{"compound": "Si₇Ge₅P₁₆", "space_group": "P1, no. 1", "method": "PET-MAD-S 1.6 (machine-learned potential)", "formation energy per atom [eV atom⁻¹]": 0.05}
{"compound": "PdNi₃PtZr", "space_group": "Cm, no. 8", "system": "Cm site ordering, fraction of unlike pairs = 42%", "method": "r2SCAN meta-GGA", "formation energy per atom [eV atom⁻¹]": -0.48}
{"compound": "famatinite (Cu₃SbS₄)", "method": "r2SCAN meta-GGA", "formation energy per atom [eV atom⁻¹]": -0.33, "observed": "formation enthalpy = -248 kJ/mol (powder, 298 K, EMF)"}
{"compound": "GaFeTi₂", "space_group": "P4/mmm, no. 123", "method": "r2SCAN meta-GGA", "formation energy per atom [eV atom⁻¹]": -0.37}
{"compound": "Re₂PuSr₃N₈", "space_group": "P3̄m1, no. 164", "method": "r2SCAN meta-GGA", "formation energy per atom [eV atom⁻¹]": -0.97}
{"compound": "IrKS₂", "space_group": "R3̄m, no. 166", "method": "r2SCAN meta-GGA", "formation energy per atom [eV atom⁻¹]": -0.88}
{"compound": "Zn₂Ag₂F₇", "space_group": "P1̄, no. 2", "method": "r2SCAN meta-GGA", "formation energy per atom [eV atom⁻¹]": -1.91}
{"compound": "ZnRh₂W", "space_group": "Fm3̄m, no. 225", "method": "r2SCAN meta-GGA", "formation energy per atom [eV atom⁻¹]": -0.11}
{"compound": "FeTi", "space_group": "Pm3̄m, no. 221", "method": "GGA-PBE", "formation energy per atom [eV atom⁻¹]": -0.43, "observed": "formation enthalpy = -45 kJ/mol (298 K, solution calorimetry in liquid Al)"}
{"compound": "Rh₃TbB", "space_group": "Pm3̄m, no. 221", "method": "r2SCAN meta-GGA", "formation energy per atom [eV atom⁻¹]": -0.85}
{"compound": "mcbirneyite (V₂Cu₃O₈)", "method": "r2SCAN+U", "formation energy per atom [eV atom⁻¹]": -1.64}
{"compound": "SnTiNb₂S₈", "space_group": "P1̄, no. 2", "method": "r2SCAN+rVV10", "remark": "doubtful: it includes the strain energy of another functional's geometry", "formation energy per atom [eV atom⁻¹]": -1.08}
{"compound": "FrHg", "space_group": "Cmcm", "method": "r2SCAN meta-GGA", "formation energy per atom [eV atom⁻¹]": -0.24}
{"compound": "HgCu₂SiS₄", "space_group": "Pmn2₁, no. 31", "method": "r2SCAN meta-GGA", "formation energy per atom [eV atom⁻¹]": -0.49}
{"compound": "K₂NpP₂O₈", "space_group": "P3̄, no. 147", "method": "r2SCAN+U", "formation energy per atom [eV atom⁻¹]": -2.85}
{"compound": "W₄TaTi", "space_group": "Cmmm, no. 65", "method": "r2SCAN meta-GGA", "formation energy per atom [eV atom⁻¹]": -0.08}
{"compound": "Cs3KTh2Se6", "space_group": "C2/m", "method": "r2SCAN+rVV10", "formation energy per atom [eV atom⁻¹]": -1.81}
{"compound": "MoSc₆O₁₂", "space_group": "R3̄, no. 148", "method": "MS1", "formation energy per atom [eV atom⁻¹]": -3.38}
{"compound": "ZnAu₅La", "space_group": "I4̄m2, no. 119", "method": "HSE06 hybrid DFT", "formation energy per atom [eV atom⁻¹]": -0.53}
{"compound": "Hf₃MgAg₂Se₈", "space_group": "R3̄m, no. 166", "method": "HSE06 hybrid DFT", "formation energy per atom [eV atom⁻¹]": -1.21}
{"compound": "GaLiCs₂F₆", "space_group": "P3̄m1, no. 164", "method": "r2SCAN meta-GGA", "formation energy per atom [eV atom⁻¹]": -3.08}
{"compound": "murchisite (Cr₅S₆)", "method": "r2SCAN meta-GGA", "formation energy per atom [eV atom⁻¹]": -0.98}
{"compound": "RbNa2Au3BiAs", "space_group": "R3m", "method": "AM05", "remark": "doubtful: it includes the strain energy of another functional's geometry", "formation energy per atom [eV atom⁻¹]": -0.33}
{"compound": "SnF4", "space_group": "Cmmm", "method": "r2SCAN+rVV10", "formation energy per atom [eV atom⁻¹]": -2.60, "observed": "SnF4 (I4/mmm): formation enthalpy = -1188 kJ/mol, or -2.463 eV/atom (298.15 K)"}